1. CrRuO5 (C2/c): r²SCAN+rVV10 density 4.46 g/cm³, energy above the convex hull of competing phases 25 meV atom⁻¹, cohesive energy of the solid 5.01 eV atom⁻¹, electronic DOS g(EF) 0.06 per eV per atom
2. RuS2(100) (Pa-3) with an YAg(100) (Pm-3m) overlayer: r²SCAN+rVV10 (remark: this method failed a lab check: work of separation) work of separation 3.40 J/m^2
3. single-layer MoS2 channel with a Nb0.9Hf0.1O2.45 dielectric: dielectric-dependent PBE0 (remark: a learned potential made the glass; this method failed its lab check) theoretical energy gap of the insulator 5.354 eV
4. MgV2Cl6 (C2/m): HSE06 maximum absolute site-projected moment within V spheres 2.49 μ_B
5. Sn3IrS8 (R-3m): r²SCAN+rVV10 unscreened free-carrier plasma energy ħω_p 1.66 eV, minimum principal-axis bare plasma energy ħω_p,min 1.22 eV, energy of the lowest-lying plasmon 19.49 eV, solar absorptance of an opaque sample 74 %, luminous transmittance T_lum for a 10 nm thin film 70 %, width of the hyperbolic region 0.29 eV
6. H2MgHgO2F2 (Pm): r2SCAN effective mass of electrons 0.46 mₑ
7. Cu2CdGeSe2S2 (C2): derived from AMSET without the carriers' screening of phonons (r²SCAN's bands fitted to HSE06's, with spin-orbit coupling), and from the phonons' Boltzmann equation (r²SCAN) ZT_max (n-type, T = 600 K, κph scaled from 300 K) 0.224
8. BaAgSeF (P4/nmm): r²SCAN with spin–orbit coupling Seebeck coefficient along a at zero doping and T = 900 K -346 μV/K, undoped c-axis Seebeck coefficient at 900 K -1028 μV/K
9. RhIn2S4 (Imma), neutral point defect Vac_In (4-fold site), calculated in a cell of 28 atoms: PBEsol electronic density of states near the Fermi level (within about 0.4 eV) 0.166 states/eV per atom
10. WTe2 (R3m): r²SCAN+rVV10 theoretical bandgap energy 1.06 eV [observed: WTe2 (1T' monolayer, Pmn21): band gap 0.06 eV (monolayer, film, doped, ARPES)]
11. LaCrO3(001) (Pnma) with a Rb2S(110) (Fm-3m) overlayer: r²SCAN+rVV10 work of separation 0.73 J/m^2, shortest interatomic distance across the interface 2.70 Å, interfacial dipole energy -1.95 eV
12. Sr2NiTaO6 (Fm-3m): r²SCAN+U magnetic moment per atom 0.10 μB/atom
13. Ge7Si2C3 (P3m1): OFR2 electronic density of states near the Fermi level (within about 0.4 eV) 0.159 states/eV per atom
14. Ti7In (Cmmm), P = 3 GPa: PBEsol mean atomic volume 16.7 Å3/atom
15. C19H13ClO (Pc): r²SCAN+rVV10 theoretical bandgap energy 2.21 eV
16. SrB2O4 (P21/c): r2SCAN mean force-constant self-term for Sr 126 N/m, mean force-constant self-term for B 505 N/m, mean force-constant self-term for O 364 N/m